First-principles data

Task: estimate the PET-MAD-S 1.6 (machine-learned potential) result for antiperovskite MgCNi3 (+1% (001) biaxial strain).
Answer: atomic volume 11.0 Å³ per atom

Task: estimate the r2SCAN meta-GGA result for BaVO3F (Pnma).
Answer: atomic volume 15.4 Å³ per atom

Task: estimate the r2SCAN meta-GGA result for BaCu2Ge2 (Pnma).
Answer: magnetic moment 0.00 μ_B/atom

Q: What does r2SCAN meta-GGA give for NaCl?
A: The atomic volume is 21.9 Å³ per atom.
In experiments on NaCl (Fm-3m), the volume is 22.42 Å³/atom (295 K, diffraction).

Task: estimate the GGA-PBEsol result for α-TiAu.
Answer: bulk modulus 162 GPa

Task: estimate the r2SCAN meta-GGA result for MgNiGe (Pnma).
Answer: crystallographic density Dx 5.76 g/cm^3, ΔE vs. competing phases -9 meV atom⁻¹, E_coh 3.78 eV/atom and DOS(EF) 0.39 per eV per atom

Task: estimate the r2SCAN meta-GGA result for Yb2InSn2 (Cmmm).
Answer: atomic volume 25.8 Å³ per atom

Q: What does GGA-PBEsol give for NaCaCu2Sb4 (P4mm)?
A: The crystallographic density Dx is 6.10 g/cm^3 and the DOS(EF) is 0.55 per eV per atom.

Task: estimate the HSE06 hybrid DFT result for SnO (Fm-3).
Answer: calculated band gap Eg 3.34 eV
Experiment gives SnO (P4/nmm) a band gap of 0.7 eV.

Task: estimate the GGA-PBEsol result for 2H-AlP (ε_[11-20] = +1%, uniaxial).
Answer: static dielectric constant 10.7
Measurements on unstrained AlP (zincblende, F-43m) find a static permittivity of 9.8.

Q: What does r2SCAN meta-GGA give for V2O5 (C2/m)?
A: The crystallographic density Dx is 3.14 g/cm^3, the ΔE vs. competing phases is 31 meV atom⁻¹ and the E_coh is 5.81 eV/atom.
Experimentally, V2O5 (Pmmn) has a cohesive energy of 5.6292 eV per atom (0 K). Experimentally, V2O5 (orthorhombic, Pmmn) has a density of 3.35 g/cm³.

Q: What does vdW-DF-cx give for NbNS4 (P-1)?
A: The crystallographic density Dx is 2.88 g/cm^3.